First-principles data

Crystal; Space group; Case; observed; Functional; Result
Y2Zn17; P63/mmc; -; Y2Zn17 (R-3m): volume = 16.07 Å³/atom (diffraction); r2SCAN; volume 15 Å³ per atom
Cl12Cu5Mo; C2/m; -; -; r2SCAN+U+rVV10; states at the Fermi level 0.32 per eV per atom
Os2Si2Yb; I4/mmm; neutral vacancy on the osmium sublattice, Os-rich limit; -; r2SCAN; "unrelaxed formation energy 1.89 eV; change of net moment 0.0 μB"
C7H9NO2S; P1; +0.75% isotropic strain within the (100) plane; -; revM11; calculated smallest direct gap 10.60 eV
BaO10Sm2Ti3; Cmcm; -; -; r2SCAN; "electron mass (along a) 0.44 m_e; electron mass (along c) 0.53 m_e"
Co5Ge; Cmmm; -; -; r2SCAN; volume 11 Å³ per atom
FeIrNiTa; Pmmm; -; -; PET-OMat-S (machine-learned potential); "shear modulus (Hill average) 113.9 GPa; Young's modulus (Hill average) 288.9 GPa; Poisson's ratio (Hill average) 0.269; longitudinal speed of sound in a polycrystal 4.893 km/s; transverse speed of sound in a polycrystal 2.752 km/s; elastic Debye temperature 383.2 K"
Se2SnZn; P3m1; -; -; vdW-DF-cx; electron effective mass 0.11 electron masses